Calculated properties

At the r²SCAN level, Hf2Zn2Ga in Cmmm shows an elastic constant (C11) of 223 GPa, an elastic constant (C12) of 72.6 GPa, an elastic constant (C13) of 89.0 GPa, an elastic constant (C22) of 215 GPa, an elastic constant (C23) of 86.7 GPa and an elastic constant (C33) of 180 GPa. At the r2SCAN+rVV10 level, CaNi in P63/mmc, hexagonal shows a resistivity times mean free path along worst axis of 27.7 ×10⁻¹⁶ Ω m² and a spin polarisation of current of -15 %. According to r2SCAN+rVV10, As2TeSe6 in C2/m, monoclinic (at a temperature of 300 K) (remark: metallic, and in good metals electrons carry most of the heat; the lattice part leaves out scattering by electrons, so may be too high) has a lattice thermal conductivity (a) of 1.9 W/(m K), a lattice thermal conductivity (b) of 3.5 W/(m K) and a lattice thermal conductivity (c) of 1.6 W/(m K). According to r²SCAN, YScRuPd in F-43m, cubic has an absorption of a small sphere in water (400 to 700 nm) of 22 μm²/μm³ and an absorption of a small sphere in water (700 to 1350 nm) of 5.3 μm²/μm³. According to r2SCAN + spin-orbit coupling, Ge2Se3S in Cm, monoclinic has a undoped conductivity over relaxation time (900 K) of 0.0016 ×10¹⁸ per Ω m s. At the BEEF-vdW level, LiI in Fm-3m shows a theoretical band gap of 4.35 eV. As measured, it has a band gap of 6.4 eV. At the r²SCAN level, Ba3SrSn12 in Pmm2, orthorhombic shows a states at the Fermi level of 0.38 per eV per atom. At the r2SCAN shifted to the HSE06 gap level, Sr2InVO6 in Fm-3m, cubic shows a refractive index at long wavelengths of 2.23, an electronic permittivity of 4.99, a refractive index at 589 nm of 2.36, a Abbe number of 12, an onset of direct absorption at 1 per μm of 3.26 eV and a theoretical onset above band gap of 0.16 eV. At the r2SCAN+SOC level, MoBr3 in Pm-3m (remark: not the ground state; doubtful: the run may have ended in a false, metastable or unconverged electronic or spin state) shows a net magnetic moment of 0.00 μB per atom. At the r2SCAN+rVV10 level, C15H6F3NO6S in P-1, triclinic shows an electrons per atom (filled shells, N 2p) of 3.5, a band centre from the valence band top (filled shells, N 2p) of -3.11 eV, an electrons per atom (filled shells, S 3p) of 1.4, a band centre from the valence band top (filled shells, S 3p) of -7.73 eV, an electrons per atom (filled shells, F 2p) of 5.0 and a band centre from the valence band top (filled shells, F 2p) of -6.90 eV. At the r2SCAN+rVV10 level, glassy Ge-Se-Te (44 at.% Se and 12 at.% Te, balance Ge) (remark: a learned potential made the glass; its conductivities tend to be high) shows a Cahill-Pohl minimum thermal conductivity at 300 K of 0.32 W/(m K), a Cahill-Pohl minimum thermal conductivity at high temperature of 0.32 W/(m K), a longitudinal speed of sound of 2.58 km/s and a transverse speed of sound of 1.41 km/s. According to HSE06, In2Po5 in C2/m has a theoretical least direct gap of 0.94 eV and a theoretical band gap with spin-orbit coupling of 0.00 eV.